Simulation summary

Calculations on Ti on Ca's site in CaTi2O5 (Pbam) (in the growth that favours it most) with r2SCAN with HSE06 band edges (remark: further charges may be stable) yield a formation energy with the Fermi level at midgap of -1.95 eV. Calculations on Sc19Zr8N26 (Fm-3m) with DFT-r2SCAN yield a G of 167 GPa and an E-modulus of 401 GPa. With HISS, we obtain for the ZrIn2Al(100) surface (I4/mmm) (10.3-Å-thick slab) a theoretical bandgap energy of 0.0 eV. With MVS, we obtain for Sr4SeTe3 (Cmmm) (uniaxial [100] strain of -1.2%) a theoretical smallest valence-to-conduction band gap at the same k-point of 2.439 eV. With r2SCAN+rVV10, we obtain for KPuBr4 (C2/m) a magnetic moment at the Pu site of 4.80 μ_B. With DFT-HSE06, we obtain for the (11-20) surface of KTiS2 (R3m) (7.1 Å film) (remark: doubtful: it includes the strain energy of another functional's geometry) a surface energy σ of 0.1 J m-2. With r2SCAN+rVV10, we obtain for Pm-3m Ti3AlN(100) on Fm-3m PbTe(100) a shortest distance across the interface of 2.78 Å. Calculations on U5Re3C8 (P4/mbm) with DFT-r2SCAN yield a density of states at the Fermi level with spin-orbit coupling of 0.81 per eV per atom. With r2SCAN+U, we obtain for the (110) surface of CaGeN2 (P212121) a surface energy σ of 1.5 J m-2. Calculations on AlN (R3m) with DFT-r2SCAN yield a G of 133 GPa, an E-modulus of 329 GPa, a Poisson ratio (ν) of 0.24, a mass density of 3.26 g cm⁻³, a bulk modulus under hydrostatic loading of 210 GPa and a universal anisotropy index A^U of 0.17. Experimentally, AlN (P63mc) has a shear modulus of 127 GPa (ceramic, hot pressed, 1% porosity) and a Young's modulus of 345 GPa (298 K). Experimentally, AlN (hexagonal, P63mc) has a Poisson's ratio of 0.25 (ceramic). Experimentally, AlN (point group 6mm, P63mc) has a density of 3.26 g/cm³. Experimentally, AlN (wurtzite, P63mc) has a bulk modulus of 209.5 GPa (derived from measured elastic constants). Calculations on ScPtZn3 (Pm-3m) with DFT-r2SCAN yield a G of 53.4 GPa, an E-modulus of 139 GPa, a Poisson ratio (ν) of 0.31, a mass density of 9.04 g cm⁻³, a bulk modulus under hydrostatic loading of 120 GPa and a universal anisotropy index A^U of 2.3. With DFT-r2SCAN, we obtain for La2ScZn (Imm2) a Drude plasma energy ħΩ_p of 2.37 eV, an RMS Fermi velocity of 2.39 ×10⁵ m/s, a ρ0λ product of 22.4 ×10⁻¹⁶ Ω m², a lowest plasma frequency ωp of 1.88 eV, an ωp,max of 2.76 eV and a resistivity × MFP along the best axis of 16.9 ×10⁻¹⁶ Ω m². Calculations on LiCaAlF6 (P-31c) with PBE0 yield a B0 of 70 GPa. With r2SCAN+U, we obtain for Sc2V3O8 (P-1) a ∂Eg/∂p of -0.2 meV/GPa, a theoretical band gap volume deformation potential of 0.04 eV, a theoretical logarithmic volume derivative of the minimum direct bandgap of 0.39 eV, a slope of ln(magnetic moment) vs. ln(volume) of 0.35 and a bulk modulus under hydrostatic loading of 187 GPa. Calculations on C2H4N2Te2 (P21/c) with HSE06+D3 yield a mass density of 3.132 g cm⁻³, a ⟨dNN⟩ of 1.248 Å, an a-axis lattice constant of 4.447 Å, a length of lattice vector b of 8.979 Å, a length of lattice vector c of 8.731 Å and a β angle of the conventional unit cell of 108.8 °. Calculations on 121Sb Mössbauer spectroscopy of freieslebenite (AgPbSbS3) with DFT-r2SCAN yield a δ(Sb) relative to InSb of -3.61 mm/s, a Sb quadrupole coupling constant of 11.25 mm/s, a zz component of the Sb electric-field-gradient tensor in its principal axis system of -25.7 ×10²¹ V/m² and an EFG asymmetry parameter η at the Sb site of 0.31. With PET-MAD (a learned potential that was trained on r2SCAN), at its own relaxed structure and not DFT's, we obtain for HgF (I4/mmm) a formation energy per atom of -1.4 eV atom⁻¹. As measured, HgF (I4/mmm) has a formation enthalpy of -242.7 kJ/mol (tetragonal, 298 K). Calculations on CsAgMn2Cl6 (C2/c) with r2SCAN+U+rVV10 yield a hull distance of 59 meV/atom and a mass density of 3.36 g cm⁻³. Calculations on TaPt6In (P4/mmm) with DFT-r2SCAN yield an EFG asymmetry parameter η at the Ta site of 0.00, a zz component of the In electric-field-gradient tensor in its principal axis system of 3.04 ×10²¹ V/m² and an EFG asymmetry parameter η at the In site of 0.00. With DFT-r2SCAN, we obtain for SrMgF4 (P2_1/c) a ∂Eg/∂p of 78.3 meV/GPa, a theoretical band gap volume deformation potential of -5.35 eV, a theoretical logarithmic volume derivative of the minimum direct bandgap of -5.35 eV and a bulk modulus under hydrostatic loading of 68.3 GPa. Calculations on the (021) surface of Co6Al5Si (Cmmm) (ending in Al over Co and Al and, on the other side, ending in Co over Al and Co) with DFT-r2SCAN yield a mean E_surf of 2.56 J m-2 and an isotropic part of the mean tensile surface stress of 2.2 N/m. Calculations on Ba3(UO2)2(As2O7)(AsO4)2 (C2/c) with DFT-r2SCAN yield an atomic volume of 16 Å^3/atom. Experiment gives Ba3(UO2)2(As2O7)(AsO4)2 (C2/c) a volume of 15.69 Å³/atom (293 K, diffraction). With r2SCAN+rVV10, we obtain for VGa3Sb4 (P-43m) a B0 of 55 GPa. Calculations on Hf2Ni2GaSb (I-42d) with r2SCAN with spin–orbit coupling (remark: The undoped crystal's own electrons and holes change the coefficient by 10 μV/K or more up to 10¹⁹ per cm³ at 600 K and up to 10²⁰ at 900 K, and the second set's often at heavier doping and lower temperature too. Those values, of which some even have their sign reversed, hang on the gap, and on giving electrons and holes the same relaxation time. HSE06 gives these bands a gap of 0.50 eV) yield an intrinsic electron or hole concentration at 300 K of 1.4e+15 per cm³, an intrinsic electron or hole concentration at 600 K of 9.2e+17 per cm³ and an intrinsic electron or hole concentration at 900 K of 1.1e+19 per cm³.